{"formula": "monoclinic Zn2CdHgS3Se", "sg": "Pm", "case": "biaxially strained by -2.4% in the (001) plane", "xc": "GW (G₀W₀@HSE06)", "calculated electronic band gap [eV]": 1.83}
{"formula": "triclinic C6H10Cl4N4Ni", "sg": "P-1", "xc": "rVV10", "calculated electronic band gap [eV]": 0.82}
{"formula": "rhombohedral CaCu2Si", "sg": "R3m", "xc": "HSE06", "calculated electronic band gap [eV]": 0.00}
{"formula": "orthorhombic BaEr2ZnO5", "sg": "Pnma", "xc": "HSE06", "remark": "4f levels left out", "calculated electronic band gap [eV]": 4.70}
{"formula": "monoclinic magnesium molybdate", "sg": "C2/c", "xc": "HSE06", "calculated electronic band gap [eV]": 4.42, "observed": "MgMoO4 (C2/m): band gap = 4.97 eV (single crystal, optical absorption edge)"}
{"formula": "monoclinic ScTiTe4", "sg": "P2/m", "xc": "r2SCAN+rVV10", "calculated electronic band gap [eV]": 0.00}
{"formula": "tetragonal yttrium monocarbide", "sg": "I4/mmm", "case": "spin polarisation off", "xc": "r2SCAN+rVV10", "calculated electronic band gap [eV]": 0.00}
{"formula": "ZnReN3", "sg": "R3c", "xc": "HSE06", "calculated electronic band gap [eV]": 1.66}
{"formula": "Cs2Mg2S3", "sg": "C2/m", "xc": "HSE06", "calculated electronic band gap [eV]": 3.47}
{"formula": "monoclinic CaAg2SiF8", "sg": "P2/m", "xc": "HSE06", "calculated electronic band gap [eV]": 4.07}
{"formula": "monoclinic Cs3TmSc2Te6", "sg": "C2/m", "xc": "HSE06", "remark": "4f levels left out", "calculated electronic band gap [eV]": 1.65}
{"formula": "C11H7N", "sg": "P21", "case": "+0.75% biaxial strain in the (001) plane", "xc": "r2SCAN50", "calculated electronic band gap [eV]": 5.70}